Formation energy, by material and method

SmFeO3 (Pnma). Calculations give -2.568 eV/atom with r2SCAN and -2.299 eV/atom with PBEsol. Measurements give -1355 kJ/mol, or -2.809 eV/atom (formation enthalpy, 298.15 K, solid-state electrochemical cells and DSC).

CeSi2 (I41/amd). Calculations give -0.676 eV/atom with r2SCAN, -0.636 eV/atom with BEEF-vdW and -0.654 eV/atom with PBE. Experiment gives -50 kcal/mol, or -0.723 eV/atom (formation enthalpy, 298 K) and -218 kJ/mol, or -0.752 eV/atom (formation enthalpy, 298 K).

monoclinic Li2MnO3. Calculations give -2.198 eV/atom with r2SCAN+U, -1.996 eV/atom with PBE, -2.196 eV/atom with PBE+U, -2.3 eV/atom with r2SCAN+rVV10, -2.255 eV/atom with r2SCAN, -2.02 eV/atom with HSE06 and -2.2 eV/atom with r2SCAN+U+rVV10. Experiment gives -1230 kJ/mol, or -2.13 eV/atom (formation enthalpy, powder, quoted experimental value).

Na3P (P63/mmc). Calculations give -0.472 eV/atom with HSE06+D3. Measurements give -32 kcal/mol, or -0.347 eV/atom (formation enthalpy, Na3As type).

Ca3Hg2 (P4/mbm). Calculations give -0.481 eV/atom with PBE, -0.519 eV/atom with PET-OMAD-S (machine-learned potential), -0.512 eV/atom with r2SCAN, -0.469 eV/atom with SevenNet-l3i5 (machine-learned potential), -0.61 eV/atom with AM05, -0.512 eV/atom with r2SCAN+rVV10 and -0.523 eV/atom with PBEsol. In the lab it is -239 kJ/mol, or -0.496 eV/atom (formation enthalpy, 298 K, Knudsen effusion mass spectrometry).

pyrochroite (Mn(OH)2) (P-3m1). Calculations give -1.093 eV/atom with PBE. Experiment gives -166.2 kcal/mol, or -1.441 eV/atom (formation enthalpy, 298 K).

rhombohedral BiI3 (R-3). Calculations give -0.526 eV/atom with PBE0, -0.487 eV/atom with PBE, -0.821 eV/atom with LDA, -0.513 eV/atom with r2SCAN+rVV10, -0.535 eV/atom with r2SCAN, -0.521 eV/atom with HSE06, -0.458 eV/atom with LAK and -0.787 eV/atom with PBE+D3(BJ). Experiment gives -36 kcal/mol, or -0.39 eV/atom (formation enthalpy, AsI3 type, 298 K).

Na2Ti6O13 (C2/m). Calculations give -2.977 eV/atom with PBEsol, -3.196 eV/atom with r2SCAN+rVV10, -3.213 eV/atom with LDA, -3.036 eV/atom with HSE06, -3.018 eV/atom with vdW-DF-cx, -3.018 eV/atom with MS2, -2.904 eV/atom with PBE and -3.157 eV/atom with r2SCAN. In the lab it is -6320 kJ/mol, or -3.12 eV/atom (formation enthalpy, powder, 298.15 K, hydrofluoric acid solution calorimetry).

CdI2-type GeI2. Calculations give -0.306 eV/atom with r2SCAN+D4, -0.295 eV/atom with OFR2, -0.304 eV/atom with r2SCAN+D3, -0.333 eV/atom with HSE06, -0.335 eV/atom with PBEsol, -0.348 eV/atom with PBE, -0.321 eV/atom with LDA and -0.343 eV/atom with optB86b-vdW. Measurements give -77.83 kJ/mol, or -0.2689 eV/atom (formation enthalpy, powder, 298 K, solution calorimetry) and -88.002 kJ/mol, or -0.30403 eV/atom (formation enthalpy, 298 K).

LaFeO3 (Pnma). Calculations give -2.514 eV/atom with PBEsol. Measurements give -1351 kJ/mol, or -2.801 eV/atom (formation enthalpy, compiled experimental thermochemistry) and -1374 kJ/mol, or -2.848 eV/atom (formation enthalpy, 298 K).

Cu2S (P63/mmc). Calculations give -0.131 eV/atom with HSE06+D3. Measurements give -19 kcal/mol, or -0.275 eV/atom (formation enthalpy, II, 298 K).

η-MgZn2 (P63/mmc). Calculations give -0.138 eV/atom with PBEsol, -0.15 eV/atom with PET-OMAD-S (machine-learned potential), -0.13 eV/atom with MACE-MPA-0 (machine-learned potential), -0.131 eV/atom with optB86b-vdW, -0.139 eV/atom with PET-OMat-S (machine-learned potential), -0.141 eV/atom with PBE, -0.165 eV/atom with r2SCAN and -0.164 eV/atom with LDA. In the lab it is -32.7 kJ/mol, or -0.113 eV/atom (formation enthalpy, MgZn2 type (C14), 298 K).

Ca2SiO4 (P21/c). Calculations give -3.222 eV/atom with MACE-MPA-0 (machine-learned potential), -3.139 eV/atom with PBEsol, -3.32 eV/atom with r2SCAN and -3.132 eV/atom with PBE+D3(BJ). Measurements give -538 kcal/mol, or -3.333 eV/atom (formation enthalpy, β, single crystal, 298 K), -2308 kJ/mol, or -3.417 eV/atom (formation enthalpy, monoclinic), -2307.5 kJ/mol, or -3.4165 eV/atom (formation enthalpy, β) and -2307.5 kJ/mol, or -3.4165 eV/atom (formation enthalpy, beta).

2H-TaS2. Calculations give -1.282 eV/atom with r2SCAN+D3(BJ), -1.226 eV/atom with LDA+SOC, -1.303 eV/atom with vdW-DF-cx, -1.181 eV/atom with PBE+D3(BJ), -1.214 eV/atom with r2SCAN+rVV10, -1.132 eV/atom with optB86b-vdW, -1.338 eV/atom with LDA and -1.139 eV/atom with vdW-DF3-opt2. Experiment gives -354 kJ/mol, or -1.223 eV/atom (formation enthalpy, powder, Kubaschewski's thermochemical tables).

Ti2Ag (I4/mmm). Calculations give -0.022 eV/atom with HSE06, -0.069 eV/atom with optB86b-vdW, -0.067 eV/atom with PBE, -0.078 eV/atom with PET-OMAD-S (machine-learned potential), -0.044 eV/atom with r2SCAN+rVV10, -0.104 eV/atom with MS-B86bl, -0.046 eV/atom with r2SCAN and -0.042 eV/atom with vdW-DF2. In the lab it is -6.901 kJ/mol, or -0.02384 eV/atom (formation enthalpy, powder, direct synthesis calorimetry).

UFeAl (P-62m). Calculations give -0.229 eV/atom with PET-OMat-S (machine-learned potential), -0.098 eV/atom with r2SCAN and -0.157 eV/atom with PBEsol. Experiment gives -74.1 kJ/mol, or -0.256 eV/atom (formation enthalpy, high-temperature calorimetry).